{"compound": "delafossite CuFeO2", "space_group": "R-3m", "method": "r2SCAN+U", "largest atomic moment [μB]": 4.00, "magnetisation [T]": 0.00, "lead of parallel spins over the best other order [meV per magnetic atom]": -10, "measured": "ordered moment = 4.4 μB (for Fe, by neutron diffraction), saturation moment per atom = 1.25 μB (delafossite, rhombohedral, powder, in a saturating field, 8 K, pulsed-field magnetization)"}
{"compound": "P63/mmc YCuO2(11-22) on I-4 ZnIn2Te4(001), fit 2", "method": "r2SCAN+rVV10", "work of separation [J/m²]": 1.32, "shortest distance across [Å]": 2.05, "interface dipole [eV]": -0.196}